Calculated properties

- Hf2MgPt2 (space group P4/mbm): r2SCAN G 49.7 GPa, Young's modulus 135 GPa, Poisson's ratio σ 0.35, ρ 13.4 g/cm^3, bulk modulus of elasticity 152 GPa, universal anisotropy index (5G_V/G_R + K_V/K_R − 6) 0.49
- O9Se4 (space group R-3), (0001)-plane biaxial strain: -2%: MACE-MPA-0+D3(BJ) (machine-learned potential) lowest optical phonon frequency at Γ (imaginary shown as negative) 68.75 1/cm
- TiMnRuAl (space group F-43m), j: 0.7, double counting: fixed, bands: pbesol, kelvin: 600: PBEsol+DMFT at 600 K with J = 0.7 eV and a fixed double counting spectral weight on magnetic ions normalised to the total at the poorer edge of the DMFT energy gap, assigned 0 if there is no gap or a broad band sets it 0.00 %
- (100)-oriented AsPdS surface (space group P213): r2SCAN+rVV10 H2O adsorption energy with the functional used in this calculation -0.43 eV
- SiN2 (space group Pa-3), C on N's site: r2SCAN with HSE06 band edges acceptor level (0/-1) above E_v 1.32 eV, acceptor level (0/-1) below E_c 5.42 eV
- HfLaN2 (space group R-3m): r2SCAN ρ 9.91 g/cm^3, signed distance to the hull of all other phases (positive above) 86 meV/atom, cohesive energy 6.66 eV/atom, N(E_F) 0.31 per eV per atom
- tetradymite-type Sb2SeTe2 (space group R-3m), at 1 GPa: r2SCAN+D3(BJ) (remark: doubtful: the gap is so narrow that the bands may be crossed or inverted) theoretical band gap E_g 0.08 eV [measured: Sb2SeTe2 (R-3m) at ambient pressure: band gap 0.34 eV (296 K, optical transmission)]
- ZrSiC2 (space group Pmn21): HSE06 (remark: doubtful: it includes the strain energy of another functional's geometry) formation energy from the elements -0.23 eV/atom
- C3H9Br3P2 (space group P21/c): r2SCAN+rVV10 effective mass of electrons 2.40 m0
- InPdPr (space group P-62m): r2SCAN ρ (I ∥ a) at 300 K 100 μΩ cm, electrical resistivity along the c axis at 300 K 49 μΩ cm
- As2CoRh (space group P21/m): r2SCAN magnetic moment 0.18 μ_B/atom
- (010)-oriented Cu2SeSnTe3Zn surface (space group Cm), slab thickness = 8.5 Å: GAM theoretical band gap E_g 1.01 eV
- Sr2AtO6H (space group P1): r2SCAN electron DOS effective mass 0.81 m0, effective density of states in the conduction band at 300 K 1.8e+19 cm⁻³, ΔE to next CB 4.32 eV, hole eff. mass 7.5 m0, density of states effective mass of holes 10 m0, valence-band effective DOS at 300 K 7.9e+20 cm⁻³
- Cl6Ga2InNp (space group R3): r2SCAN+rVV10 shifted to the HSE06 gap direct absorption edge (α = 1 μm⁻¹) 3.42 eV, theoretical absorption onset energy minus bandgap 0.10 eV, direct absorption edge (α = 10 μm⁻¹) 4.52 eV, α at 589 nm (direct transitions only) 0.00 per μm, limiting efficiency of a 0.5-micrometre-thick solar cell based on the direct absorption spectrum 0.9 %
- Zr9S2(110)/WSe2(0001) stack: r2SCAN+rVV10 shortest distance across the interface 2.64 Å, interface dipole Δ -0.85 eV
- B2F8NaTl (space group P-3): r2SCAN+SOC r²SCAN energy gap with spin-orbit interaction 6.34 eV